DFT results

MnPd6Cu [Fm-3m]
functional: DFT-r2SCAN
ε_1 at 633 nm: -9.9
dielectric loss factor ε″ at 633 nm wavelength: 20

BeLi2SiO4 [Pc]
functional: DFT-r2SCAN
E_f: -2.8 eV per atom

Zn8AgCu4 [I4/mmm]
functional: DFT-r2SCAN
imaginary part of the interband dielectric function at 3 eV: 9.7
imaginary part of the interband dielectric function at 5 eV: 4.4

Al3Ni2Mn [P4/mmm], (100) surface plane, top layer half a layer of MnNi2, then 3 Al
functional: DFT-r2SCAN
work function φ: 4.4 eV

HfSc3As4 [Cmmm]
functional: DFT-r2SCAN
bulk modulus: 102 GPa

C6N6O3 [P21], at 2 GPa
functional: r2SCAN+D3(BJ)
CBM effective mass: 2.24 m₀

Cu2PdLa [Cmcm]
functional: DFT-r2SCAN
per-atom electron population of the occupied La(5d) states: 2.3
normalized first moment of the occupied La 5d projected density of states about E_F: -2.63 eV
per-atom electron population of the occupied La(4f) states: 0.2
normalized first moment of the occupied La 4f projected density of states about E_F: -2.30 eV
per-atom electron population of the occupied Pd(4d) states: 9.3
normalized first moment of the occupied Pd 4d projected density of states about E_F: -3.19 eV

RhCuF5 [C2/c]
functional: r2SCAN+rVV10
E_exfol: 14.7 meV/Å²
E_exf: 41 meV/atom
depth of the monolayer valence band maximum below the vacuum level: 7.85 eV
electron affinity E_EA of the free-standing monolayer: 6.99 eV

Ti2ZrO [Cmmm]
functional: OFR2
average volume per atom: 15 Å³ per atom

InAuHfMg [P4mm]
functional: DFT-r2SCAN
imaginary part of the interband dielectric function at 0.5 eV: 54
imaginary part of the interband dielectric function at 0.75 eV: 42
imaginary part of the interband dielectric function at 1 eV: 28
imaginary part of the interband dielectric function at 1.25 eV: 25
imaginary part of the interband dielectric function at 1.5 eV: 33
imaginary part of the interband dielectric function at 2 eV: 21

Ir4PdIn5 [P4/mmm]
functional: DFT-r2SCAN
imaginary part of the interband dielectric function at 3 eV: 12
imaginary part of the interband dielectric function at 5 eV: 8.4

ZnIr2La4 [Cm]
functional: DFT-r2SCAN
La 5d contribution to N(E_F) in states per eV per La atom: 0.84
La 4f contribution to N(E_F) in states per eV per La atom: 0.079
Ir 5d contribution to N(E_F) in states per eV per Ir atom: 0.18
Zn 3d contribution to N(E_F) in states per eV per Zn atom: 0.008

hexagonal perovskite Ta4Ba5O15
functional: DFT-HSE06
average volume per atom: 14 Å³ per atom
observed: volume = 14.29 Å³/atom (298 K, diffraction)

rhombohedral NbLiO3 [R3c], Li-site Hf (Hf_Li)
functional: DFT-HSE06
trap level E_t − E_v (+3/+2): 4.15 eV
trap depth E_c − E_t (+3/+2): 0.97 eV

orthorhombic InVO4(010)/TiO2(110) [P4_2/mnm] interface
functional: r2SCAN+rVV10
W_sep: 0.665 J m⁻²
closest atomic contact across the interface: 2.04 angstrom
interfacial dipole energy: 0.191 eV

C16H10BrNO4 [P-1]
functional: r2SCAN+rVV10
d_NN(C–H): 1.08 angstrom
smallest carbon–carbon separation d_min: 1.21 angstrom
d_NN(C–O): 1.22 angstrom
d_NN(O–N): 1.23 angstrom
d_NN(C–Br): 1.88 angstrom

In2MnSc6 [P-62m]
functional: DFT-r2SCAN
mean-field ordering temperature: 1040 K
θ_CW: 1040 K
magnon band width: 254 meV

Co2GdB2C [I4/mmm]
functional: DFT-PBEsol
average volume per atom: 11 Å³ per atom

Nb2PdO6 [C2/c]
functional: DFT-r2SCAN
C44: 62.4 GPa
C55: 72.8 GPa
C66: 13.7 GPa
C15: 10.9 GPa
C25: -4.5 GPa
C35: 17.6 GPa

CaO2 [C2/c]
functional: DFT-HSE06
calculated min. direct gap: 5.210 eV

Bi2Sn3In2 [Pnnm]
functional: r2SCAN+rVV10
width of the energy range where the principal components of Re ε differ in sign: 0.00 eV
interband ε_2 averaged over 800–2500 nm: 107

SrGe4O9 [P321]
functional: DFT-r2SCAN
slope of ω(P) for the highest-energy phonon: 3.3 cm-1/GPa
γ_i of the highest-frequency mode: 0.36
lowest mode Grüneisen constant from 50 cm-1 upwards: -0.8
bulk modulus of elasticity: 99 GPa

Zn3La2Ba [P4/mmm]
functional: DFT-r2SCAN
C11: 62.0 GPa
C12: 27.6 GPa
C13: 26.8 GPa
C33: 63.5 GPa
C44: 26.2 GPa
C66: 29.6 GPa

Fe2CaSi4O12 [C2]
functional: DFT-HSE06
calculated direct band gap: 4.10 eV